Calculated properties

- hexagonal GeO2, (0001) biaxial strain, ε = +3%: HSE06 hybrid DFT (remark: without LO-TO splitting) highest phonon wavenumber at q = 0 (without LO–TO splitting) 977 cm^-1; vs experiment: unstrained GeO2 (P3121): highest zone-centre phonon 960 cm⁻¹ (Raman)
- tetragonal cerium cobalt antimonide (CeCoSb2) [P4/nmm, #129]: r2SCAN meta-GGA electric field gradient Vzz at Co -2.19 ×10²¹ V/m², Co-site field-gradient asymmetry parameter 0.00, Co quadrupolar coupling constant CQ (absolute value) 22.2 MHz, maximum cobalt nuclear quadrupole resonance (NQR) frequency 4.76 MHz
- MnZn13 [C2/m]: r2SCAN meta-GGA stiffness matrix element C44 36.7 GPa, stiffness matrix element C55 40.6 GPa, stiffness matrix element C66 50.6 GPa, stiffness matrix element C15 -9.5 GPa
- monoclinic SrTiSi2O7 [C2, #5]: r2SCAN meta-GGA electric field gradient Vzz at Sr 12.1 ×10²¹ V/m², Sr-site field-gradient asymmetry parameter 0.82, Sr quadrupolar coupling constant CQ (absolute value) 89.3 MHz, maximum strontium nuclear quadrupole resonance (NQR) frequency 14.0 MHz, electric field gradient Vzz at Ti -5.17 ×10²¹ V/m², Ti-site field-gradient asymmetry parameter 0.10
- CoN [F-43m], at 6 GPa: PBEsol+DMFT largest long-lived d-shell local moment in the paramagnetic state 0.259 Bohr magnetons, largest instantaneous d-shell moment m_inst 1.624 Bohr magnetons, m*/m_band 1.425
- triclinic cesium rubidium chromium fluoride (CsRb2CrF6) [P-1, #2]: r2SCAN + spin-orbit coupling spin-only saturation magnetization μ₀M_s 0.18 T
- trigonal Co-Cu-In compound CoCuIn3 [P3m1, #156], (11-20) biaxial strain, ε = +2%: r2SCAN meta-GGA average volume per atom 18.5 Å3/atom
- ScInAlN3 [P-3m1]: r2SCAN meta-GGA lowest q = 0 optical phonon frequency ν_opt (minus sign if imaginary) 86.22 cm^-1, average lattice thermal conductivity at room temperature 8.132 W/(m·K), basal-plane (⊥ c) lattice thermal conductivity at room temperature 8.970 W/(m·K), average lattice thermal conductivity of the isotopically pure crystal at room temperature 8.137 W/(m·K)